DFT results

Crystal, Symmetry, System, experiment, Theory, Result
β-LiAl, Fd-3m, -2% biaxial strain in the (001) plane, unstrained LiAl (Fd-3m): resistivity 21 μΩ cm (295 K), r²SCAN, ab-plane electron-phonon resistivity at 300 K 36.05 μΩ-cm; c-axis electron-phonon resistivity at 300 K 30.36 μΩ-cm; electron-phonon coupling strength λ 0.222; mean free path of electrons at 300 K 15.19 nm
rhombohedral Cr₅O₉Cl₆, "R3, No. 146", -, -, r²SCAN+rVV10, atomic volume 20 Å³/atom
CuFe3S5, Cc, -, -, r²SCAN, mass density 3.62 g cm⁻³; ΔE vs. competing phases 39 meV/atom; cohesive energy (E_coh) 4.13 eV/atom
rock salt HfC, -, -, "Debye temperature 549 K (NaCl type, calorimetric)", PET-OMAD-S (machine-learned potential), longitudinal sound velocity vl (polycrystalline) 5.841 km s⁻¹; polycrystalline transverse sound velocity 3.520 km s⁻¹; elastic-constant Debye temperature TD 502.7 K
Cd2AuScTe4, R-3m, start: r²SCAN, -, GW (G₀W₀@r²SCAN), calculated E_gap 2.0 eV
BaPdTe, P213, -, -, r²SCAN, mass density 6.72 g cm⁻³; ΔE vs. competing phases 222 meV/atom; cohesive energy (E_coh) 4.00 eV/atom
Sr4Fe3MoO12, Cm, -, -, r²SCAN+U, atomic volume 13 Å³/atom
trigonal WNbCSi, "P3m1, No. 156", -, -, PET-MAD-S 1.6 (machine-learned potential), incompressibility 241 GPa